Simulation summary

At the DFT-r2SCAN level, Pu [P21/m] shows an electrons per atom (filled shells, Pu 6d) of 2.1, a band centre from the Fermi level (filled shells, Pu 6d) of -1.58 eV, an electrons per atom (filled shells, Pu 5f) of 5.3 and a band centre from the Fermi level (filled shells, Pu 5f) of -1.07 eV.

According to DFT-r2SCAN, AgF6K2Pd [No. 225] has a states at the Fermi level per eV per atom of its element (Ag 4d) of 0.26, a states at the Fermi level per eV per atom of its element (Pd 4d) of 0.51 and a states at the Fermi level per eV per atom of its element (F 2p) of 0.084.

According to r²SCAN-L, In2SSe2 [No. 160] has an electron effective mass of 0.24 m_e.

At the r²SCAN + spin-orbit coupling level, B2Rh6Sn5 [No. 189] (remark: The undoped crystal's own electrons and holes change the coefficient by 10 μV/K or more up to 10²¹ per cm³ at 300 K, up to 10²¹ at 600 K and up to 10²¹ at 900 K, and the second set's often at heavier doping and lower temperature too. Those values hang on the overlap, and on giving electrons and holes the same relaxation time. r2SCAN can close a real gap. HSE06 gives these bands no gap) shows a undoped conductivity over relaxation time (300 K) of 230 ×10¹⁸ per Ω m s, a undoped conductivity over relaxation time (600 K) of 230 ×10¹⁸ per Ω m s and a undoped conductivity over relaxation time (900 K) of 240 ×10¹⁸ per Ω m s.

At the r²SCAN+rVV10 level, tetragonal AgInS2 shows a volume of 24.2 Å³/atom. In the lab, AgInS2 (I-42d) shows a volume of 24.16 Å³/atom (diffraction).

According to DFT-r2SCAN, Al4Ca2GePt3 [No. 115] has an interband ε2 (3 eV) of 6.0 and an interband ε2 (5 eV) of 6.4.

At the DFT-r2SCAN level, CuGaIrPd [No. 216] (biaxial ε∥ = -2%, (001) plane) shows a density of 13.45 g/cm³, a mean distance to the nearest neighbour of 2.589 Å, a shortest distance from Cu to its first shell of neighbours of 2.589 Å, a longest distance from Cu to its first shell of neighbours of 2.589 Å and a strain normal to the (001) plane of 3.144 %.

According to DFT-PBEsol, BaNb2O8Zr [No. 164] has a lowest optical phonon at the zone centre (negative if imaginary) of -50.92 cm⁻¹.

At the DFT-r2SCAN level, BaB2Se6 [Cmce] (at 300 K) shows a cubic forces at classical thermal displacements percent of harmonic of 17, a four phonon percent of heat carrying phonons scattering of 27 and a tunnelling percent of conductivity of 30.

According to r²SCAN+rVV10 shifted to the HSE06 gap, Cl6CsIn2Tl3 [No. 12] has a refractive index at 589 nm (nearly perpendicular to the ab plane) of 2.27, a refractive index at 589 nm (along b) of 2.32 and a refractive index at 589 nm (at 6° from a) of 2.32.

At the r²SCAN + spin-orbit coupling level, Ti3O3N2 [Cmcm] shows a undoped Seebeck coefficient with scattering by density of states (900 K) of 462 μV/K.

At the DFT-r2SCAN level, B7VY3 [No. 63] shows a site moments (V) of -0.06 μB.